Simulation summary

PBEsol gives Al2 In4 P1 Sb5 in P3m1 a K_0 of 49 GPa.
PET-OMAD-S (machine-learned potential) predicts that ordered KMg0.5Cd0.5As in P-4m2 has a Voigt–Reuss–Hill shear modulus of 17.97 GPa, an E_VRH of 44.34 GPa, an elastic modulus C11 of 66.50 GPa, an elastic modulus C12 of 9.80 GPa, an elastic modulus C13 of 14.88 GPa and an elastic modulus C33 of 41.44 GPa.
r2SCAN predicts that L21 Ru2TiSn has a ruthenium phonon band centre of 187 1/cm, a titanium phonon band centre of 233 1/cm and a tin phonon band centre of 174 1/cm.
r2SCAN gives Au6 Ga3 Sr2 in R-3c a real permittivity ε′ at 633 nm of -9.0 and an imaginary dielectric function ε_2(633 nm) of 20.
r²SCAN+rVV10 predicts that S1 Se1 Sn1 in C2/m has a B/G ratio of 1.64, a longitudinal sound velocity of 3.40 km/s, a shear-wave speed c_s of 1.97 km/s, an average acoustic velocity of 2.19 km/s, a Θ_D of 223 K and a lower limit of lattice thermal conductivity of 0.48 W/(m·K).
PBEsol predicts that a neutral missing Eu atom in Cl1 Eu2 H3 in P-3m1 (24-atom cell) has an average outward displacement of the defect's nearest neighbors of 0.164 Å and a maximum host-atom displacement of 0.229 Å.
r2SCAN gives Ca2 Pt1 Zn5 in Cmcm a total DOS at the Fermi energy calculated with SOC of 0.44 per eV per atom and a cohesive energy with SOC of 2.51 eV per atom.
r2SCAN predicts that zinc-blende CuCl in F-43m has an average volume per atom of 19 A^3/atom. In experiments on it, the volume is 19.90 Å³/atom (diffraction).
PBE0 predicts that ordered CsRb1.5K0.5TaO4 in R3 (remark: without LO-TO splitting) has a highest-frequency Γ mode without LO–TO splitting of 853 1/cm.
r²SCAN and r²SCAN+rVV10 gives Al1 Br4 Cu1 in P-42c (remark: signs depend on the cell's orientation) a clamped-ion electro-optic coefficient r63 of 0.10 pm/V and a clamped-ion electro-optic coefficient r41 of 0.10 pm/V.
HSE12s gives Co1 N1 in Fm-3m (remark: doubtful) a calculated direct gap E_g,dir of 0.515 eV.
r2SCAN predicts that HoAlO3 in Pnma has an ε_∞ of 3.82, an ε_0 − ε_∞ of 12.2, an index of refraction (n) of 1.95, a Δn of 0.035, a normal-incidence reflectance below the band gap of 0.104 and an electronic polarisability of 5.82 Å³ per formula unit.